Task: estimate the EAM (force field) result for triclinic Al₅Cu in P1̄, No. 2.
Answer: volume per atom 15.9 Å³ per atom

Q: What does r2SCAN give for hexagonal Ga₂Cd₃HgY₃ in P6̄2m, No. 189?
A: The Ga quadrupolar coupling magnitude is 25.6 MHz and the highest Ga NQR frequency is 12.8 MHz.

Task: estimate the r2SCAN+rVV10 with HSE06 band edges result for CsICl₂(112̄0)/Zn₃Mo₂O₉(001).
Answer: barrier height for holes going from CsICl₂ to Zn₃Mo₂O₉ 0.361 eV and barrier height for electrons going from Zn₃Mo₂O₉ to CsICl₂ -0.838 eV

Task: estimate the r2SCAN+rVV10 result for triclinic C₁₃H₁₀N₄O in P1̄, No. 2.
Answer: 2p orbital population per C atom (occupied states) 2.6, normalized first moment of the occupied C 2p projected density of states about the VBM -5.26 eV, 1s orbital population per H atom (occupied states) 0.7, normalized first moment of the occupied H 1s projected density of states about the VBM -5.78 eV, 2p orbital population per O atom (occupied states) 4.6 and normalized first moment of the occupied O 2p projected density of states about the VBM -3.18 eV

Q: What does r2SCAN give for tetragonal BiSnIn₁₄ in P4/mmm, No. 123?
A: The In 5s partial density of states at the Fermi level per eV per In atom is 0.14, the In 5p partial density of states at the Fermi level per eV per In atom is 0.27, the Sn 5s partial density of states at the Fermi level per eV per Sn atom is 0.083, the Sn 5p partial density of states at the Fermi level per eV per Sn atom is 0.44, the Bi 6s partial density of states at the Fermi level per eV per Bi atom is 0.036 and the Bi 6p partial density of states at the Fermi level per eV per Bi atom is 0.47.

Q: What does r2SCAN give for tetragonal SnNi₉V₂ in P4/mmm, No. 123?
A: The bulk resistivity times mean free path along the axis where the product is largest is 46.9 ×10⁻¹⁶ Ω m² and the degree of transport spin polarisation is 14 %.

Q: What does r2SCAN+rVV10 give for monoclinic C₁₂H₁₀CuN₂O₆ in Cc, No. 9?
A: The me* (DOS) is 11 mₑ, the conduction-band effective DOS at room temperature is 9e+20 cm⁻³, the E(next same-spin CB) − E(lowest CB) is 1.40 eV, the effective mass of a hole (m*h) is 2.3 mₑ, the effective hole mass for density of states calculations is 4.7 mₑ and the Nv at room temperature is 2.6e+20 cm⁻³.

Q: What does HSE06 give for orthorhombic Ga₂CrSb₂ in Ibam, No. 72?
A: The calculated band gap is 0.00 eV.

Q: What does r2SCAN give for cubic GaP?
A: The modulus of rigidity is 58 GPa and the modulus of elasticity is 142 GPa.
Experimentally, it has a shear modulus of 55.3 GPa (isotropic average of measured elastic constants) and a Young's modulus of 140 GPa.

Task: estimate the r2SCAN result for trigonal ordered Zr₀.₂₅Ti₀.₇₅As in P3m1, No. 156.
Answer: formation enthalpy -1.12 eV per atom

Task: estimate the Boltzmann equation in r2SCAN+U result for monoclinic ordered Cs₀.₅Li₀.₅VSi₂O₆ in C2/m, No. 12 (temperature: 300).
Answer: mode-averaged phonon linewidth normalized by frequency at room temperature in r2SCAN with a Hubbard U correction 1.3 % and off-diagonal share of the phonon thermal conductivity at room temperature in an r2SCAN+U BTE calculation 5.62 %

Q: What does r2SCAN give for Cu2SnSeS2 in Cmc21?
A: The EF-referenced center of mass of the occupied Se 4p partial DOS is -4.36 eV, the 3p orbital population per S atom (occupied states) is 4.8 and the EF-referenced center of mass of the occupied S 3p partial DOS is -4.35 eV.

Q: What does r2SCAN+U+rVV10 give for rhombohedral Co₂CsSbBr₈ in R3̄, No. 148?
A: The Co quadrupolar coupling magnitude is 9.79 MHz, the highest Co NQR frequency is 2.10 MHz, the Vzz at the Sb nucleus is -0.24 ×10²¹ V/m², the Sb quadrupolar asymmetry parameter ηQ is 0.00, the Sb quadrupolar coupling magnitude is 3.15 MHz and the highest Sb NQR frequency is 0.945 MHz.

Q: What does r2SCAN give for monoclinic CaO₂ in C2/c, No. 15 (at 300 K)?
A: The phonon frequency below which 50% of the heat is carried is 128 cm-1 and the phonon frequency below which 90% of the heat is carried is 257 cm-1.

Q: What does r2SCAN give for a (202̄3) slab of hexagonal SnMg₆Ca₃GeSi₃ in P6₃, No. 173 (remark: may be polar)?
A: The surface formation energy is 0.95 J m-2.

Task: estimate the r2SCAN+rVV10 result for amorphous Si64Al36 oxynitride with 52% N (remark: a learned potential made the glass).
Answer: harmonic heat capacity at 500 K 0.977 J/(g K) and harmonic heat capacity at 600 K 1.04 J/(g K)

Task: estimate the PBEsol, with the gap widened to HSE06's result for orthorhombic Y₂Te₃ in Immm, No. 71.
Answer: electronic part of the relative permittivity after widening the bandgap to that of HSE06 9.4 and static dielectric constant with the band gap corrected to the HSE06 value 19.6

Q: What does r2SCAN+rVV10 give for As8Se3 in R-3m?
A: The volume per atom is 22.7 Å³ per atom.

Task: estimate the RPA, on RPBE's structures result for a (100) slab of monoclinic Nb₅TiC₄ in C2/m, No. 12 (sites: 1).
Answer: RPA adsorption energy of H -1.03 eV

Q: What does r2SCAN+rVV10 give for Fd-3m YNi2(111) on P42/mnm GeO2(101)?
A: The minimum distance across the interface d_min is 1.91 Å.

Task: estimate the r2SCAN result for rhombohedral Hg₂CaTeO₆ in R3̄, No. 148.
Answer: Vzz at the O nucleus 10.4 ×10²¹ V/m², O quadrupolar asymmetry parameter ηQ 0.71, O quadrupolar coupling magnitude 6.44 MHz and highest O NQR frequency 1.79 MHz

Q: What does r2SCAN+rVV10 give for orthorhombic Sn₂LaSb₂ in Cmcm, No. 63?
A: The plasma energy is 3.88 eV, the √⟨v_F²⟩ is 7.34 ×10⁵ m/s, the ρ0 × λ is 26.8 ×10⁻¹⁶ Ω m², the minimum plasma energy ħω_p is 1.42 eV, the maximum Drude plasma frequency is 4.86 eV and the ρλ product along the best axis is 17.9 ×10⁻¹⁶ Ω m².

Q: What does PBEsol give for neutral Nb on the Mo site (Nb_Mo) (site 1 of 3) in rhombohedral Mo₇Nb in R3̄m, No. 166 (32-atom cell)?
A: The electronic DOS in a window of about ±0.4 eV centered on the Fermi energy is 0.531 states/eV per atom.

Q: What does HSE06 give for monoclinic LuTe₂ in C2/m, No. 12?
A: The calculated direct band gap is 1.55 eV.